DFT results

formula & symmetry & case & method & remark & result & experiment \\
\hline
SrCu2O2 & I41/amd & S substituting for O, 1 in 20 & RS-DDH & - & calculated largest spacing between adjacent energy levels near the Fermi level 3.367 eV; calculated energy of the lowest unoccupied state relative to the highest occupied state 3.367 eV & undoped SrCu2O2 (I41/amd): band gap = 3.3 eV (298 K) \\
Sn4PtS10 & P-3m1 & - & HSE06+D3(BJ) & - & calculated largest spacing between adjacent energy levels near the Fermi level 1.577 eV; calculated energy of the lowest unoccupied state relative to the highest occupied state 1.577 eV & - \\
LiTaO$_{3}$ & #63 & substitutional Br impurity at the O site (next to 2 Li and 1 Ta), 1 in 18 & LDA & - & calculated largest spacing between adjacent energy levels near the Fermi level 2.444 eV; calculated energy of the lowest unoccupied state relative to the highest occupied state 0.232 eV & undoped LiTaO3 (R3c): band gap = 4.7 eV \\
post-perovskite MgGeO3 & Cmcm & Fe substituting for Ge, 16.7% Fe & HSE06 & doubtful: the run may have ended in a false, metastable or unconverged electronic or spin state & calculated largest spacing between adjacent energy levels near the Fermi level 3.316 eV; calculated energy of the lowest unoccupied state relative to the highest occupied state 3.316 eV; M$_{tot}$ per cell 2 Bohr magnetons; maximum spin magnetic moment on a single atom 1.883 Bohr magnetons & undoped MgGeO3 (Pbca): optical gap = 5.68 eV (polycrystal, 295 K, diffuse reflectance) \\
Ga$_{2}$Al$_{3}$N$_{5}$ & #160 & neutral vacant N site (site 1 of 5), 40-atom cell & r2SCAN+D3(BJ) & - & calculated largest spacing between adjacent energy levels near the Fermi level 2.037 eV; calculated energy of the lowest unoccupied state relative to the highest occupied state 0.000 eV & Ga2Al3N5 (alloy, P63mc): band gap = 5.0 eV (film, 10 K, band-edge photoluminescence peak) \\
NiWO$_{4}$ & #13 & - & PBE0-1/3 & - & calculated largest spacing between adjacent energy levels near the Fermi level 4.934 eV; calculated energy of the lowest unoccupied state relative to the highest occupied state 4.934 eV; maximum spin magnetic moment on a single atom 1.750 Bohr magnetons & band gap = 3.0 eV (monoclinic wolframite, powder, 300 K, optical absorption), ordered moment = 2.25 μB (single crystal, for Ni, single-crystal neutron diffraction) \\
Cd$_{2}$Zn$_{4}$S$_{3}$Te$_{3}$ & #156 & neutral vacant Te site (site 3 of 3), 48-atom cell & HSE06 & - & calculated largest spacing between adjacent energy levels near the Fermi level 0.881 eV; calculated energy of the lowest unoccupied state relative to the highest occupied state 0.881 eV & - \\